DFT results

With DFT (PBEsol), we obtain for GaKTe$_2$ [I$\bar{4}$2d] a formation energy from the elements of -0.6 eV atom⁻¹.
With r2SCAN meta-GGA, we obtain for In$_2$OTi$_6$ [Fm$\bar{3}$m] a mean net atomic charge of Ti from Bader analysis of 0.78 e, a mean net atomic charge of In from Bader analysis of -1.56 e and a mean net atomic charge of O from Bader analysis of -1.54 e.
With DFT-LDA, we obtain for Cs$_3$FeO$_4$ [I4/mmm] a maximum spin magnetic moment on a single atom of 2.838 μB.
Calculations on Fe$_7$Pt [Im$\bar{3}$m] with r2SCAN meta-GGA yield a N(E$_F$) of 0.33 per eV per atom.
With PBEsol+SOC, we obtain for Cu$_2$TeY$_2$ [P$\bar{6}$m2] a TCR at 300 K of 0.35 % per K, a ρ(77 K) of 8.4 micro-ohm cm, a 300 K resistivity of a 8 nm line along the most conductive of the three axes of 48 micro-ohm cm, a current-weighted carrier mean free path ℓ (300 K) of 5.3 nm, a Drude lifetime τ$_D$ at T = 300 K of 11 fs and a κ$_e$ (Wiedemann–Franz, 300 K) of 17 W/m·K.
With TASK, we obtain for Br$_4$LiY [P2/m] (+2% uniaxial strain along [010]) a calculated smallest direct gap of 4.687 eV.
With r²SCAN+rVV10, we obtain for C$_{18}$H$_{20}$N$_2$O$_{14}$S$_2$ [P$\bar{1}$] a B/G of 3.82, a longitudinal elastic wave velocity (v$_l$) of 3.87 km/s, a transverse sound velocity of 1.71 km/s, a mean sound velocity v$_m$ of 1.93 km/s, a Debye temperature T$_D$ of 271 K and a minimum lattice thermal conductivity of 0.91 W/m·K.
With r2SCAN meta-GGA, we obtain for Ag$_3$Cs$_4$F$_{10}$ [I4/mmm] an average Bader volume of Cs of 32.6 Å^3, an average Bader volume of Ag of 14.4 Å^3 and an average Bader volume of F of 14.3 Å^3.
With r2SCAN meta-GGA, we obtain for Au$_3$GeLa$_2$Zn$_4$ [P$\bar{4}$m2] an intraband plasma frequency of 4.28 eV, a r.m.s. Fermi speed of 4.74 ×10⁵ m/s, a bulk resistivity × electron mean free path of 13.9 ×10⁻¹⁶ Ω m², a lowest free-carrier plasma energy of 2.42 eV, a largest principal plasma frequency of 4.95 eV and a resistivity × MFP along the best axis of 10.5 ×10⁻¹⁶ Ω m².
Calculations on CdCl2-type CoCl2 [R-3m] with RPBE (remark: it relaxed far from the starting structure; of the electrons alone, at long wavelengths) yield a refractive index (RI) of 1.97 and a linear birefringence of 0.671. Experiment gives it a refractive index of 1.51 (at 630 nm).
With r2SCAN meta-GGA, we obtain for double perovskite MgO$_6$ReSr$_2$ an unsigned quadrupole coupling constant (QCC) of Mg of 0.330 MHz, a highest-frequency Mg NQR line of 0.099 MHz, a V$_{zz}$ at the Re nucleus of -1.32 ×10²¹ V/m², a (V$_{xx}$ − V$_{yy}$)/V$_{zz}$ at the Re site of 0.00, an unsigned quadrupole coupling constant (QCC) of Re of 61.7 MHz and a highest-frequency Re NQR line of 18.5 MHz.
Calculations on HfTiMo14 [Cmmm] with r2SCAN meta-GGA yield a calculated band-gap energy of 0.0 eV.
With G0W0 with the Bethe-Salpeter equation (from r²SCAN), we obtain for LiSi3BO8 [P-1] a lowest zero-momentum exciton energy E$_X$ (G0W0/BSE) of 8.65 eV and a calculated excitonic binding energy entering the optical bandgap of 0.91 eV.
With r2SCAN meta-GGA, we obtain for Sc2SbTe [P4/mmm] an average DOS within approximately ±0.2 eV of the Fermi level of 0.498 states/eV per atom, an average band velocity magnitude at E$_F$ of 5.355 10⁵ m/s, a direction-averaged ω$_p$ of 4.095 eV, a Drude ħω_p (ab-plane component) of 4.082 eV, a c-axis unscreened plasma energy of 4.120 eV and a mean ρ$_0$ × λ over crystal directions of 17.59 10⁻¹⁶ Ω m².
With SevenNet-l3i5 (machine-learned potential), we obtain for MnP-type NiSi [Pnma] a softest optical mode frequency at q = 0 (negative if unstable) of 124.2 1/cm.
With r2SCAN meta-GGA, we obtain for AgF$_4$Sr [I4/mcm] a length of lattice vector a of 5.775 Å, a cell parameter along the c axis of 11.10 Å, a mass density of 4.872 g/cm^3, an average nearest-neighbor distance of 2.164 Å and a mean separation ⟨d⟩ between silver and its 4 closest neighbors of 2.098 Å. Experimentally, it has a = 5.73 Å (powder, Guinier X-ray diffraction).
With r2SCAN meta-GGA, we obtain for NiGaCr4Se8 [F-43m] an average Bader volume of Ni of 14.8 Å^3, an average Bader volume of Ga of 15.0 Å^3, an average Bader volume of Cr of 10.7 Å^3 and an average Bader volume of Se of 26.6 Å^3.
With r²SCAN+rVV10, we obtain for Au$_2$Bi$_2$Ca$_3$ [Cmmm] a small-sphere absorption in water over the 400–700 nm range of 22 μm²/μm³ and a small-sphere absorption in water over the 700–1350 nm range of 5.7 μm²/μm³.
With r²SCAN+rVV10 shifted to the HSE06 gap, we obtain for Cs$_2$GaS$_4$Ti [Fddd] a RI at 589 nm (along a) of 2.63, a refractive index along the b axis at 589 nm of 1.98 and a refractive index along the c axis at 589 nm of 1.99.
Calculations on the P-C pair (P$_\text{Ge}$–C$_\text{Si}$) in zinc-blende Si$_{0.5}$Ge$_{0.5}$ (an ordered alloy) with HSE06 hybrid DFT (remark: C_Si–P_Ge(-1) can rearrange into a lower defect; shallow levels aren't counted) yield a lowest stable charge state of -1 e.
Calculations on Gd₃Si₂S₈Br [C2/c, monoclinic] with r2SCAN meta-GGA yield an elastic constant C$_{46}$ of 3.1 GPa.
Calculations on Cs$_5$FeO$_4$ [P2$_1$/c] with r²SCAN+U+rVV10 yield a V/N of 26 Å³ per atom.
With r2SCAN meta-GGA, we obtain for Ge$_2$O$_5$Sr [Cmce] a V/N of 11 Å³ per atom.
Calculations on a Se-for-Te substitution (Se$_\text{Te}$) (6-fold site) in sulphotsumoite (Bi$_3$STe$_2$) (6.25% Se) with HSE06+D3(BJ) yield a calculated occupied-unoccupied gap of 0.039 eV.